DFT results

LaGa2 (space group P6/mmm, no. 191) by DFT (PBEsol) -> density of states within about 0.2 eV of the Fermi energy 0.573 states/eV per atom, average Fermi velocity 4.438 10⁵ m/s, polarization-averaged intraband plasma energy 3.897 eV, ħω_p,ab 4.127 eV, bare c-axis plasma frequency ωp,c 3.392 eV, directionally averaged resistivity–mean free path product 16.87 10⁻¹⁶ Ω m²
Li2LaRh (space group Cmcm, no. 63) by DFT (PBEsol) -> density of states within about 0.2 eV of the Fermi energy 0.546 states/eV per atom
NbAl3CN3 (space group P3m1, no. 156) by OFR2 -> density of states within about 0.2 eV of the Fermi energy 0.251 states/eV per atom
TiCuZn (space group P4mm) by DFT (PBEsol) -> density of states within about 0.2 eV of the Fermi energy 0.903 states/eV per atom, GH 37.13 GPa, Young's modulus E in the Hill approximation 101.5 GPa, C11 136.9 GPa, C12 121.2 GPa, C13 119.4 GPa
TiIr (space group Cmmm), +1.5% biaxial strain in the (001) plane by vdW-DF-C09 -> density of states within about 0.2 eV of the Fermi energy 0.787 states/eV per atom, average Fermi velocity 3.596 10⁵ m/s, E_strained − E_unstrained 9.260 meV/atom, ⟨σ∥⟩ (tension positive) 6.771 GPa
Ti5NbRh2 (space group P-4m2, no. 115) by r2SCAN meta-GGA -> density of states within about 0.2 eV of the Fermi energy 1.215 states/eV per atom
Zr3NbTi2Ge4 (space group Amm2), -1.6% biaxial strain in the (100) plane by r2SCAN-L -> density of states within about 0.2 eV of the Fermi energy 0.830 states/eV per atom
fcc Co by WC -> density of states within about 0.2 eV of the Fermi energy 1.139 states/eV per atom, average Fermi velocity 3.755 10⁵ m/s, spin polarization P close to the Fermi level -73.36 %, largest local magnetic moment (spin contribution) 1.667 μ_B; vs observed: Co (cubic close-packed (fcc), nanocrystalline, Fm-3m): ordered moment 1.8 μB (film, 21.6 nm, for Co, 300 K, SQUID magnetometry)
VNi (space group P4/mmm, no. 123) by HISS+SOC -> density of states within about 0.2 eV of the Fermi energy 0.560 states/eV per atom, average Fermi velocity 5.302 10⁵ m/s
ZrCu2Zn (space group Fm-3m, no. 225), (110) face, 6.5 Å thick film by HSE12s -> density of states within about 0.2 eV of the Fermi energy 0.577 states/eV per atom
β-ZrSi (space group Cmcm) by r2SCAN+SOC -> density of states within about 0.2 eV of the Fermi energy 0.270 states/eV per atom
InBAs2 (space group R3m, no. 160) by DFT (PBEsol) -> density of states within about 0.2 eV of the Fermi energy 0.137 states/eV per atom
Lu3AlC (space group Pm-3m, no. 221), using the Y3AlC cell parameters by DFT (PBEsol) -> density of states within about 0.2 eV of the Fermi energy 0.194 states/eV per atom
Pt2GeSi2 (space group P6_3/mmc, no. 194), using the Pt2SnSi2 cell parameters by BEEF-vdW -> density of states within about 0.2 eV of the Fermi energy 0.426 states/eV per atom
RhAgCu5Al (space group Pmm2, no. 25) by r2SCAN meta-GGA -> density of states within about 0.2 eV of the Fermi energy 0.379 states/eV per atom
Hf2Ni2Au (space group P4/mbm, no. 127), -1% biaxial strain parallel to (100) by r2SCAN meta-GGA -> density of states within about 0.2 eV of the Fermi energy 0.492 states/eV per atom, E_strained − E_unstrained 2.801 meV/atom, ⟨σ∥⟩ (tension positive) -2.979 GPa
Ca4PdIn (space group C2/c, no. 15), (110) face, 14.5 Å thick film by r2SCAN+rVV10 -> density of states within about 0.2 eV of the Fermi energy 0.607 states/eV per atom
Sr2PdPtSn6 (space group Amm2, no. 38) by HSE06 hybrid DFT -> density of states within about 0.2 eV of the Fermi energy 0.307 states/eV per atom
GeSi3C3Sn (space group Pm, no. 6) by r2SCAN meta-GGA -> density of states within about 0.2 eV of the Fermi energy 0.050 states/eV per atom
AuGeSb (space group F-43m, no. 216) by HSE06 hybrid DFT -> density of states within about 0.2 eV of the Fermi energy 0.188 states/eV per atom, average Fermi velocity 9.284 10⁵ m/s
TaSn2SSe5 (space group Cm), sheet, 1 layer by rev-vdW-DF2 -> density of states within about 0.2 eV of the Fermi energy 0.182 states/eV per atom
Ba2Zn4AlGaGe2 (space group Amm2, no. 38), using the Ba2Zn4AlGaSn2 cell parameters by BEEF-vdW -> density of states within about 0.2 eV of the Fermi energy 0.380 states/eV per atom
TaMnIrNi (space group Pmmm, no. 47), using the VMnIrNi cell parameters by r2SCAN meta-GGA -> density of states within about 0.2 eV of the Fermi energy 0.495 states/eV per atom, average Fermi velocity 4.488 10⁵ m/s, spin polarization P close to the Fermi level -60.24 %, largest local magnetic moment (spin contribution) 2.918 μ_B
CaCu2Sn (space group P4/mmm, no. 123), using the CaPd2Sn cell parameters by r2SCAN+SOC -> density of states within about 0.2 eV of the Fermi energy 0.416 states/eV per atom, average Fermi velocity 7.798 10⁵ m/s